Computed values

PBE run on W2Ni3Os3 (Pmn21) finished: volume = 13.4 Å³ per atom
r2SCAN+U run on AlWO4 (C2/m, monoclinic) finished: volume = 9.9 Å³ per atom [experiment: volume = 9.78 Å³/atom (diffraction)]
r2SCAN run on KOsBr5 (Cmmm, orthorhombic) finished: volume = 38.0 Å³ per atom
HSE06+D3 run on TlHgAuSe2 (P2/c, monoclinic) finished: volume = 26.2 Å³ per atom